Computed values

formula  symmetry  method  bulk modulus K [GPa]  experimental value
FrSbO$_{3}$  R$\bar{3}$  r2SCAN+rVV10  30  -
Ga$_{2}$CdSiO$_{6}$  P$\bar{3}$m1  rVV10  81  -
CsCl-type caesium iodide  -  SCAN  13  bulk modulus = 12.8 GPa (CsCl structure, 298 K, adiabatic)
B6As  R-3m  r²SCAN  191  bulk modulus = 150 GPa (powder, 300 K, synchrotron X-ray diffraction in a diamond anvil cell)
Hf2GeN  P63/mmc  r²SCAN  181  -
Zr6CO  P-31c  r²SCAN  132  -
Tc$_{2}$Ba$_{3}$O$_{7}$  I4/mmm  r²SCAN  137  -
PdNbTa  P4/nmm  PBEsol  209  -
Al$_{2}$Sr$_{3}$SbO$_{9}$  P$\bar{3}$m1  r²SCAN  173  -
GaSiSe  R$\bar{3}$m  r2SCAN+D4  39  -
titanium niobium phosphate  R3c  r²SCAN  98  -
Cd2SiO4  Fddd  AM05  117  bulk modulus = 119.2 GPa (single crystal, 298 K, single-crystal X-ray diffraction in a diamond-anvil cell to 9.51 GPa)
InCu$_{7}$  Fm$\bar{3}$m  r²SCAN  142  -
Ga$_{6}$Mg  P4/mmm  r²SCAN  58  -
W2Ru6B  Fm-3m  r²SCAN  322  -
Ga$_{6}$LiAs$_{9}$  F$\bar{4}$3m  r²SCAN  60  -
YRh2Sn  I4/mmm  r²SCAN  149  -
ZnAg$_{2}$SiO$_{4}$  Pc  r²SCAN  113  -
Au$_{7}$Pd$_{4}$Mn  P$\bar{1}$  r²SCAN  159  -
LuZr4  I4/m  PET-OMat-S (machine-learned potential)  73  -
MnCoMg$_{14}$O$_{16}$  P4/mmm  r2SCAN+U  168  -
Fe$_{3}$O$_{3}$(OH)$_{3}$·H$_{2}$O  P1  r2SCAN+U+rVV10  115  -
RuFeY  Imma  r²SCAN  130  -
B1 lithium chloride  -  vdW-DF-cx  34  bulk modulus = 35.4 GPa (4.2 K)